At the r²SCAN level, AgFe2O4 in R3m shows a max. atomic moment of 3.84 μB, a μ0M of 0.86 T and a lowest energy among non-FM spin configurations, referenced to FM of -128 meV per magnetic atom.
At the r2SCAN+rVV10 level, Li2Mg2Mn3As4 in I-42m shows a max. atomic moment of 4.21 μB, a μ0M of 0.00 T and a lowest energy among non-FM spin configurations, referenced to FM of -277 meV per magnetic atom.
At the r2SCAN+U+rVV10 level, Tl2CuVCl6 in P-3m1 (remark: the magnetic order is undecided) shows a max. atomic moment of 1.80 μB, a μ0M of 0.10 T and a lowest energy among non-FM spin configurations, referenced to FM of 0.0 meV per magnetic atom.
According to r²SCAN, VPdPt in Cmcm has a max. atomic moment of 1.25 μB, a μ0M of 0.00 T, a Fermi-level spin polarization magnitude of 0.0 % and a lowest energy among non-FM spin configurations, referenced to FM of -63 meV per magnetic atom.
At the r²SCAN level, MnCuAs (copper manganese arsenide) in P4/nmm shows a max. atomic moment of 3.90 μB, a μ0M of 0.00 T and a lowest energy among non-FM spin configurations, referenced to FM of -350 meV per magnetic atom. Experiment gives MnCuAs (tetragonal Cu2Sb type, P4/nmm) an ordered moment of 3.6 μB (film, for Mn, 300 K, neutron diffraction).
According to r²SCAN, MnTiN in P4/nmm has a max. atomic moment of 2.97 μB, a μ0M of 0.00 T, a Fermi-level spin polarization magnitude of 0.0 % and a lowest energy among non-FM spin configurations, referenced to FM of -81 meV per magnetic atom.
According to r2SCAN+U, Rb2TlFeF6 in Fm-3m has a max. atomic moment of 4.07 μB, a μ0M of 0.00 T and a lowest energy among non-FM spin configurations, referenced to FM of -5 meV per magnetic atom.
According to r²SCAN, MnNb3N4 in Pm-3m has a max. atomic moment of 3.67 μB, a μ0M of 0.49 T, a Fermi-level spin polarization magnitude of 8 % and a lowest energy among non-FM spin configurations, referenced to FM of 55.9 meV per magnetic atom.
According to PBEsol, gamma′-tetranickel nitride has a max. atomic moment of 0.64 μB, a μ0M of 0.32 T, a Fermi-level spin polarization magnitude of 40 % and a lowest energy among non-FM spin configurations, referenced to FM of 33 meV per magnetic atom.
According to r²SCAN, Zr2CoAl3 in R-3m has a max. atomic moment of 1.52 μB, a μ0M of 0.00 T, a Fermi-level spin polarization magnitude of 0.0 % and a lowest energy among non-FM spin configurations, referenced to FM of -44 meV per magnetic atom.
At the r2SCAN+U level, CoFeTa4O12 in Cmmm shows a max. atomic moment of 3.48 μB, a μ0M of 0.39 T and a lowest energy among non-FM spin configurations, referenced to FM of 1 meV per magnetic atom.
According to r²SCAN, La2MnSi2H2 in Cmcm has a max. atomic moment of 3.65 μB, a μ0M of 0.00 T, a Fermi-level spin polarization magnitude of 0.0 % and a lowest energy among non-FM spin configurations, referenced to FM of -256 meV per magnetic atom.
At the r²SCAN level, BaEuSiO4 in Pnma shows a max. atomic moment of 6.78 μB, a μ0M of 0.79 T and a lowest energy among non-FM spin configurations, referenced to FM of 1 meV per magnetic atom.
According to r²SCAN, MnF4 (manganese tetrafluoride) in I41/a has a max. atomic moment of 2.29 μB, a μ0M of 0.00 T and a lowest energy among non-FM spin configurations, referenced to FM of -2 meV per magnetic atom.
At the r2SCAN+U level, Bi2CoFeO6 in P4mm shows a max. atomic moment of 3.72 μB, a μ0M of 0.09 T and a lowest energy among non-FM spin configurations, referenced to FM of -143 meV per magnetic atom.
According to r2SCAN+U+rVV10, Ba2CrWO6 in I4/mmm has a max. atomic moment of 2.38 μB, a μ0M of 0.00 T and a lowest energy among non-FM spin configurations, referenced to FM of -85.8 meV per magnetic atom.
According to r2SCAN+U, Li11Ni5O16 in Cm (remark: the magnetic order is undecided) has a max. atomic moment of 0.67 μB, a μ0M of 0.00 T and a lowest energy among non-FM spin configurations, referenced to FM of -1 meV per magnetic atom.
According to r2SCAN+rVV10, UTiPN in P4/nmm (remark: the magnetic order is undecided) has a max. atomic moment of 1.25 μB, a μ0M of 0.25 T, a Fermi-level spin polarization magnitude of 39 % and a lowest energy among non-FM spin configurations, referenced to FM of 2 meV per magnetic atom.
According to r2SCAN+rVV10, HgRuBr2F4 in C2/m has a max. atomic moment of 1.14 μB, a μ0M of 0.00 T and a lowest energy among non-FM spin configurations, referenced to FM of -4 meV per magnetic atom.
According to r²SCAN, CeYN2 in I41/amd (remark: the magnetic order is undecided) has a max. atomic moment of 0.51 μB, a μ0M of 0.00 T, a Fermi-level spin polarization magnitude of 0.0 % and a lowest energy among non-FM spin configurations, referenced to FM of -1 meV per magnetic atom.
According to r2SCAN+U, FePO4 (iron phosphate) in P-1 has a max. atomic moment of 3.91 μB, a μ0M of 0.00 T and a lowest energy among non-FM spin configurations, referenced to FM of -23 meV per magnetic atom. As measured, FePO4 (Pnma) has an ordered moment of 4.15 μB (for Fe, at 2 K, by neutron diffraction, on a powder).
At the r2SCAN+U level, FeGa2O4 in Imma shows a max. atomic moment of 3.44 μB, a μ0M of 0.00 T and a lowest energy among non-FM spin configurations, referenced to FM of -22 meV per magnetic atom.
At the r²SCAN level, FeMo2O6 in P42/mnm shows a max. atomic moment of 3.57 μB, a μ0M of 0.48 T, a Fermi-level spin polarization magnitude of 92 % and a lowest energy among non-FM spin configurations, referenced to FM of 4 meV per magnetic atom.
According to r²SCAN, GdRe3B2 in P6/mmm has a max. atomic moment of 7.09 μB, a μ0M of 0.95 T, a Fermi-level spin polarization magnitude of 13 % and a lowest energy among non-FM spin configurations, referenced to FM of 8 meV per magnetic atom.